a dielectric-dependent hybrid+SOC predicts that the NaSbO3/BiGaO3 heterojunction (substrate: CaTiO3(001)) has a valence band offset (NaSbO3 relative to BiGaO3) of -1.92 eV, a theoretical bandgap of NaSbO3 of 3.93 eV and a theoretical bandgap of BiGaO3 of 3.49 eV.

LDA gives TaVPt2Al2 (space group P-4m2, No. 115) an atomic volume of 17.0 Å³ per atom.

r²SCAN gives SrCa2LaIn4 (space group R-3m) a free-carrier plasma energy without interband screening of 4.34 eV, a minimum unscreened plasma energy over polarizations of 4.26 eV, a lowest bulk plasmon energy of 10.35 eV, a plasmonic FOM (−Re ε/Im ε) at 633 nm of 0.29, a total solar absorptance of an opaque surface of 37 % and a T_lum (film thickness 10 nm) of 25 %.

r²SCAN predicts that Sc4Rh2PtGa (space group R-3m, No. 166) has a 3d-projected local density of states at the Fermi level per eV per scandium atom of 0.34, a 4d-projected local density of states at the Fermi level per eV per rhodium atom of 0.51, a 5d-projected local density of states at the Fermi level per eV per platinum atom of 0.23, a 4s-projected local density of states at the Fermi level per eV per gallium atom of 0.061 and a 4p-projected local density of states at the Fermi level per eV per gallium atom of 0.45.

HSE12 predicts that AlBN2 (space group Cm, No. 8) has a theoretical lowest direct bandgap of 4.409 eV.

r²SCAN gives Tl2IrF6 (space group P-3m1, No. 164) a ΔHf of -1.90 eV per atom.

In the lab, LaBr3 (P63/m) shows a volume of 30.98 Å³/atom (diffraction). GGA-PBE gives hexagonal lanthanum bromide (space group P6_3/m, No. 176) an atomic volume of 32.2 Å³ per atom.

r²SCAN gives Al2STe2 (space group Imm2) (remark: doubtful: two programs disagree under PBEsol) an average distance from each atom to its closest neighbor of 2.379 angstrom.

r2SCAN+rVV10 gives La2MgCu2 (space group P4/mbm) a compression modulus of 54 GPa.

r2SCAN+rVV10 predicts that C3H8N2S2 (space group P2_1/c, No. 14) has a ΔE_hull of 107 meV per atom, a cohesive energy of 4.01 eV per atom and a mass density of 1.52 g/cm^3.

r2SCAN+U predicts that TlPuV2O8 (space group C2/m, No. 12) has a saturation magnetization of 0.16 T.

HSE06 predicts that MgFeAlO4 (space group P4_122, No. 91) has a max abs(m) in Fe atomic spheres of 4.04 μB and a max abs(m) in O atomic spheres of 0.17 μB.